{"formula": "Cs3Zr2I9", "sg": "P63/mmc", "xc": "r2SCAN+rVV10", "volume [Å³ per atom]": 42, "experiment": "volume 42.10 Å³/atom (diffraction)"}
{"formula": "RbCoZrS3", "sg": "P2_1/m, #11", "xc": "DFT (r2SCAN)", "field gradient Vzz (Rb) [×10²¹ V/m²]": -4.41, "field gradient's asymmetry (Rb)": 0.66, "quadrupole coupling size (Rb) [MHz]": 14.2, "highest NQR line (Rb) [MHz]": 7.62, "field gradient Vzz (Co) [×10²¹ V/m²]": 1.96, "field gradient's asymmetry (Co)": 0.37}
{"formula": "MoRu3", "sg": "Pmmn", "xc": "DFT (r2SCAN)", "states at the Fermi level per eV per atom of its element (Mo 4d)": 0.65, "states at the Fermi level per eV per atom of its element (Ru 4d)": 0.84}
{"formula": "LaYAlSi", "sg": "Amm2, #38", "xc": "DFT (r2SCAN)", "reflectance (450 nm) [%]": 48, "reflectance (550 nm) [%]": 44, "reflectance (633 nm) [%]": 45, "reflectance (650 nm) [%]": 46}
{"formula": "PbSiC", "sg": "Cm, #8", "xc": "DFT-PBEsol", "lowest optical phonon at the zone centre (negative if imaginary) [cm⁻¹]": -32.63}
{"formula": "GeIn4STe6", "sg": "P-3m1, #164", "xc": "rev-vdW-DF2", "formation energy [eV per atom]": -0.2}
{"formula": "Sc2V3O8", "sg": "C2/m, #12", "xc": "hybrid DFT (HSE06)", "volume [Å³ per atom]": 11}
{"formula": "NaLi2AcP2", "sg": "P-3m1, #164", "case": "-1.6% uniaxial strain along [0001]", "xc": "DFT (r2SCAN)", "median energy of the optical transitions [eV]": 4.380, "energy relative to the unstrained cell [meV/atom]": 1.680, "uniaxial stress, positive in tension [GPa]": -1.678}